Simulation summary

DFT-r2SCAN run on GaSnV4 (No. 123) finished: electric field gradient V_zz at Ga = -6.98 ×10²¹ V/m², EFG asymmetry (Ga) = 0.00, Ga NQCC (absolute value) = 28.9 MHz, maximum gallium nuclear quadrupole resonance (NQR) frequency = 14.4 MHz, electric field gradient V_zz at Sn = -12.1 ×10²¹ V/m², EFG asymmetry (Sn) = 0.00
DFT-r2SCAN run on Ga2La2Si (No. 63) finished: elastic modulus c11 = 106 GPa, elastic modulus c12 = 39.6 GPa, elastic modulus c13 = 58.2 GPa, elastic modulus c22 = 148 GPa, elastic modulus c23 = 38.9 GPa, elastic modulus c33 = 114 GPa
DFT-r2SCAN run on C3Cr2V2 (No. 63) finished: magnetization M = 0.00 Bohr magnetons per atom
DFT-r2SCAN run on CHf3N (No. 12) finished: magnetization M = 0.00 Bohr magnetons per atom
DFT-r2SCAN run on AlGaN2 (No. 216) finished: E_form = -1.12 eV/atom
r2SCAN with HSE06 band edges run on AlCuHg2S4 (No. 82), Mg_{Cu} center, in the growth that favours it most finished: energy of formation for net charge +1 with the electron chemical potential at the VBM = -0.74 eV, energy of formation for net charge 0 with the electron chemical potential at the VBM = 0.58 eV
r2SCAN+D3(BJ) run on CsF6KTi (No. 149) finished: lowest zone-center optical phonon frequency (negative if imaginary) = -37.89 cm⁻¹, average high-frequency dielectric constant = 1.978, n_avg (long-wavelength limit, mean over directions) = 1.406, birefringence Δn (n_e − n_o) = -0.020
r2SCAN with spin–orbit coupling run on CaF6Zn2 (No. 12), n-type conduction finished: thermopower at 900 K for a doping level of 1e+18 cm⁻³ = -562 uV/K, thermopower at 900 K for a doping level of 1e+19 cm⁻³ = -364 uV/K, thermopower at 900 K for a doping level of 1e+20 cm⁻³ = -178 uV/K
optB88-vdW run on CHf3Sn (No. 221) (remark: without LO-TO splitting) finished: ω_max(Γ) = 497 cm⁻¹
r2SCAN with HSE06 band edges run on Cu6SnWSe8 (F-43m), W on Sn's site, in the growth that favours it most (remark: further charges may be stable) finished: defect formation energy E^f for a mid-gap Fermi level = 1.05 eV
DFT-r2SCAN run on AuCaMg2 (No. 63), dilute Sn dopant (remark: it replaces Au) finished: heat of solution ΔH_sol at the solubility limit = 0.58 eV, ΔV = 7.5 Å³ per solute atom
MACE-MPA-0 (machine-learned potential) run on Pt4Ru2Sc3Zr3 (No. 139) finished: transverse sound velocity v_t of the polycrystalline aggregate = 1.939 km s⁻¹, θ_D from the mean sound velocity = 248.2 K
r2SCAN+rVV10 run on C24H36N2O6 (No. 2) finished: c-axis hole mass m_h,c = 2.6 m_0, effective hole mass 20° away from the [1−10] direction = 31 m_0
DFT-HSE06 run on Al4As3In2N3 (No. 156) finished: average volume per atom = 17.7 Å³ per atom
DFT-r2SCAN run on B7AsP6 (P3m1) finished: shear modulus = 168 GPa, modulus of elasticity in tension = 377 GPa
DFT-r2SCAN run on Sc5Ag2 (Ibam) finished: partial DOS of Sc 3d states at E_F per eV and Sc atom = 0.87, partial DOS of Ag 4d states at E_F per eV and Ag atom = 0.071
DFT (LDA) run on SnSi2 (P6/mmm) (remark: doubtful: it includes the strain energy of another functional's geometry) finished: E_form = 0.38 eV/atom
r2SCAN+rVV10 run on (C12H10O4N2)Cl2 (No. 5) finished: average volume per atom = 10.6 Å³ per atom; vs expt.: volume = 11.06 Å³/atom (173 K, diffraction)
DFT-r2SCAN run on (11-24) OTi6 surface (No. 163) finished: specific surface energy = 2.31 J/m2
r2SCAN+rVV10 run on Cl6Ga2RbSc (No. 146) finished: average atomic basin volume of rubidium from Bader analysis = 27.6 Å3, average atomic basin volume of scandium from Bader analysis = 9.8 Å3, average atomic basin volume of gallium from Bader analysis = 25.2 Å3, average atomic basin volume of chlorine from Bader analysis = 33.3 Å3
DFT-r2SCAN run on Sr8Ni7H24 (Pm-3m) finished: lowest of the three principal plasma energies = 3.47 eV, plasma frequency anisotropy ω_p,mid/ω_p,max along the principal axes = 1, flat-surface absorptance averaged over the solar spectrum = 49 %, daylight transmittance at a film thickness of 200 nm = 3 %, plasmonic FOM (−Re ε/Im ε) at 555 nm = 0.00, power reflection coefficient at 555 nm = 11 %
DFT-r2SCAN run on L10 PtZn (No. 123) finished: ε_2^inter(0.5 eV) = 7.4, ε_2^inter(0.75 eV) = 8.9, ε_2^inter(1 eV) = 11, ε_2^inter(1.25 eV) = 13, ε_2^inter(1.5 eV) = 14, ε_2^inter(2 eV) = 14
DFT-r2SCAN run on Al4Au2LaSi (No. 129) finished: N(E_F) with SOC = 0.19 per eV per atom
r2SCAN, of the electrons alone, at long wavelengths run on BaO3Sr2 (No. 71) finished: Δn = 0.008, refractive index = 1.914
DFT-HSE06 run on a-Al–Mg–O (28.6 at.% Al, 14.3 at.% Mg and 57.1 at.% O), H_{i} center, mean over sites (remark: this method missed its lab check; a learned potential made the glass; only 3 of 6 sites gave a value) finished: unrelaxed charge transition level from E_VBM, 0 → +1 in the 0 geometry = 2.26 eV, E_C − E_t, vertical transition 0 → +1 = 2.95 eV
DFT-r2SCAN run on (001) Ag2Al2SSe3 surface (No. 5), Se termination above Al, from the bulk band edges finished: surface ionization potential (IP) = 6.12 eV
r2SCAN+rVV10 shifted to the HSE06 gap run on Ba3CaS4 (No. 65) finished: long-wavelength refractive index = 2.12, electronic dielectric constant = 4.49, index of refraction at 589 nm = 2.22, long-wavelength birefringence = 0.003, birefringence (λ = 589 nm) = 0.005, Abbe no. = 14
DFT-r2SCAN run on ScTe4Zr (No. 10) finished: bulk modulus B_0 = 23 GPa
DFT-HSE06 run on silver chloroplatinate (Ag2PtCl6) (No. 148) finished: computed lowest direct bandgap = 2.86 eV, computed band gap including spin-orbit coupling = 2.79 eV, computed direct band gap with SOC = 2.90 eV
r2SCAN+rVV10 run on At2Lu2Si (No. 166) finished: E(VB) − E(VB−1) = 0.00 eV
DFT-PBEsol run on chalcopyrite BCuSe2 (No. 122), +0.5% biaxial strain in the (100) plane finished: average volume per atom = 16.7 Å³ per atom
DFT-PBEsol run on IrNi5 (No. 38) finished: N(E) within ~0.2 eV of E_F = 1.796 states/eV per atom, spin polarisation near the Fermi level = -56.41 %, Voigt–Reuss–Hill shear modulus = 90.31 GPa, modulus of elasticity (Hill average) = 241.3 GPa, largest local spin magnetic moment μ_spin = 0.785 μB, VRH Poisson's ratio = 0.336